{"compound": "Nb2Ni2Pd", "space_group": "P4/mbm", "method": "r2SCAN", "heat of formation [eV per atom]": -0.23}
{"compound": "GaN", "space_group": "Pm-3n", "method": "HSE06", "heat of formation [eV per atom]": -0.41, "experimental value": "GaN (P63mc): formation enthalpy = -100 kJ/mol"}
{"compound": "ordered HfAs0.5P0.5", "space_group": "R3m", "method": "PBEsol", "heat of formation [eV per atom]": -1.23}
{"compound": "cubic CaGeO3 perovskite", "space_group": "Pm-3m", "method": "r2SCAN", "heat of formation [eV per atom]": -2.42, "experimental value": "CaGeO3 (triclinic, P-1): formation enthalpy = -1285.3 kJ/mol (298 K)"}
{"compound": "CCoCuLa2", "space_group": "P4/mmm", "method": "vdW-DF", "remark": "doubtful: it includes the strain energy of another functional's geometry", "heat of formation [eV per atom]": -0.24}
{"compound": "MgNbNi6", "space_group": "P4/mmm", "method": "r2SCAN", "heat of formation [eV per atom]": -0.20}
{"compound": "BeGe2N4Zn", "space_group": "I-4", "method": "r2SCAN", "heat of formation [eV per atom]": -0.51}
{"compound": "LuO6SbSr2", "space_group": "R-3", "method": "r2SCAN", "heat of formation [eV per atom]": -2.95}